First-principles data

Calculations on monoclinic Mg2ZnAs2 in P21/m with hybrid DFT (HSE06) yield a computed bandgap energy of 1.13 eV.

With hybrid DFT (HSE06), we obtain for cubic AlGa3N4 in Pm-3m a computed bandgap energy of 2.23 eV. Measurements on AlGa3N4 (alloy, P63mc) find a band gap of 3.95 eV (film, 106 nm, 300 K, spectroscopic ellipsometry).

Calculations on tetragonal magnesium cyanamide in I-42d with hybrid DFT (HSE06) yield a computed bandgap energy of 5.53 eV.

Calculations on monoclinic SrGd2F8 in C2/m with DFT (r2SCAN) yield a computed bandgap energy of 6.35 eV.

Calculations on tetragonal RbAgC2 in P42/mmc with hybrid DFT (HSE06) yield a computed bandgap energy of 3.80 eV.

Calculations on orthorhombic Y2ZnSi2 in Immm with hybrid DFT (HSE06) yield a computed bandgap energy of 0.00 eV.

Calculations on Sr2PbZrO6 in P21/c with hybrid DFT (HSE06) yield a computed bandgap energy of 3.78 eV.

Calculations on tetragonal NaCuTe2Se4 in I-42m with hybrid DFT (HSE06) yield a computed bandgap energy of 0.00 eV.

With GW (G0W0 from r2SCAN), we obtain for rhombohedral HfNb3O6 in R-3 (start: r²SCAN) a computed bandgap energy of 2.09 eV.

With hybrid DFT (HSE06), we obtain for monoclinic Ba2CePaP4 in P2/m a computed bandgap energy of 0.47 eV.

Calculations on tetragonal TlInSe2 in I4/mcm (on the r2SCAN+rVV10 structure) with PBE0 yield a computed bandgap energy of 1.71 eV. Experiment gives it a band gap of 1.22 eV (single crystal, 300 K, indirect).

With hybrid DFT (HSE06), we obtain for Rb3WS4 in I-43m a computed bandgap energy of 0.00 eV.

Calculations on cubic Na3AuO in Pm-3m with WC yield a computed bandgap energy of 1.02 eV.

With DFT (PBEsol), we obtain for orthorhombic KRbMnF5 in Pmmm a computed bandgap energy of 0.00 eV.

With hybrid DFT (HSE06), we obtain for tetragonal BaNiC2 in P4/nmm a computed bandgap energy of 0.86 eV.

With hybrid DFT (HSE06), we obtain for orthorhombic BaCdGa4O8 in Imm2 a computed bandgap energy of 4.05 eV.